DFT results

We ran r2SCAN on Y4MgS7 (Cm) and found that its bulk elastic modulus is 77 GPa.

We ran r2SCAN on ordered Hf0.5Ti1.5P (I4mm, No. 107) and found that its bulk elastic modulus is 162 GPa.

In the lab, NbC (Fm-3m) shows a bulk modulus of 300 GPa (room-temperature experiment of Brown et al. 1966). We ran vdW-DF-cx on rock-salt NbC (Fm-3m) and found that its bulk elastic modulus is 316 GPa.

When Mn15Co4Ga (P4/mmm) is calculated with r2SCAN, the bulk elastic modulus is 101 GPa.